DFT results

- CsNa$_2$PuCl$_6$ (space group R3): r²SCAN+U net magnetization 0.50 μB per atom
- Fe2Pd6Cu (space group Fmmm): r²SCAN net magnetization 0.96 μB per atom
- rock-salt InAs (space group Fm-3m): r²SCAN+rVV10 net magnetization 0.00 μB per atom
- Fe$_2$P$_3$Se (space group Pm): r²SCAN net magnetization 0.04 μB per atom
- L21 TaCo$_2$Al: HSE06 net magnetization 0.50 μB per atom; vs expt.: saturation moment per atom = 0.375 μB
- Li$_4$Ni$_3$Cr$_3$Te$_2$O$_{16}$ (space group Cm): r²SCAN+U net magnetization 0.05 μB per atom
- Zr$_4$CrZn$_3$ (110) surface (space group P4/mmm), 11.6 Å thick film: HSE06 net magnetization 0.05 μB per atom
- HgSe (space group P-3m1): rev-vdW-DF2 net magnetization 0.00 μB per atom